Reported measurements

Task: give the experimental result for PrB4 (P4/mbm, 20 atoms per cell).
Answer: cell volume V 215.5 Å³, or 10.77 Å³ per atom

Task: give the experimental result for ErH9C4N2O8 (Pca21, 96 atoms per cell, 290 K, diffraction).
Answer: cell volume V 906.7 Å³, or 9.45 Å³ per atom

Q: What cell volume V has been measured for PtSn2 (fluorite type, Fm-3m, Z = 4)?
A: 263.4 Å³, or 21.95 Å³ per atom.

Task: give the experimental result for LaNi3B (Imma, 20 atoms per cell, X-ray diffraction).
Answer: cell volume V 294.3 Å³, or 14.71 Å³ per atom